Computed values

compound  space group  system  theory  result  experimental value
Li2VCoAs2  P-4m2  -  r2SCAN  density 4.83 g/cm³; energy above competing phases 24 meV/atom; cohesive energy 3.65 eV/atom; states at Fermi level 0.30 per eV per atom  -
trigonal Mg2Pd2Sn  P-3m1  -  r2SCAN  energy of formation -0.55 eV per atom  -
CsPO2Se  P-1  -  r2SCAN+rVV10  energy of formation -1.85 eV per atom  -
rhombohedral NaCaI3  R3c  -  r2SCAN+rVV10  mean electron mass 0.88 electron masses  -
tetragonal LiOH (lithium hydroxide)  P4/nmm  -  r2SCAN+D4  volume 8.6 Å³ per atom  volume 9.08 Å³/atom (diffraction)
cubic Sb4Si3S12  P-43m  -  r2SCAN  volume 46.3 Å³ per atom  -
trigonal BeAl2C2  P-3m1  -  PBEsol  lowest optical phonon at the zone centre (negative if imaginary) -169.7 cm⁻¹  -
trigonal ordered Ga0.5Al0.5P  P3m1  at p = 4 GPa  GFN1-xTB (tight binding)  volume 20.8 Å³ per atom  -
AlN (aluminum nitride)  -  (001)-oriented film, thickness ≈ 8 Å, Ga substituted for the outermost Al  revPBE  calculated smallest direct gap 2.612 eV  -
triclinic Rh3Ga5  P-1  -  r2SCAN+rVV10  volume 14.8 Å³ per atom  -
CuAg5Al2  P4/mmm  -  r2SCAN+rVV10  net moment 0.00 μB per atom  -
La2O2Se  P-3m1  -  BLYP  volume 21.9 Å³ per atom  volume 20.44 Å³/atom (diffraction)
Mg4Ag4SbAs3  P-43m  -  LDA  calculated band gap 0.00 eV  -
rhombohedral LaBiOTe2  R-3m  -  r2SCAN+rVV10  density 7.17 g/cm³; energy above competing phases 88 meV/atom; cohesive energy 4.64 eV/atom  -
CaWAs2  P63/mmc  -  HSE06  calculated least direct gap 1.03 eV  -
zinc blende aluminum arsenide  -  at p = 3 GPa  PBEsol  mean lattice thermal conductivity at 300 K 76.47 W/(m K); mean lattice thermal conductivity at 300 K with a single isotope of each element 76.47 W/(m K)  AlAs (F-43m) at ambient pressure: thermal conductivity 98 W/(m K) (300 K)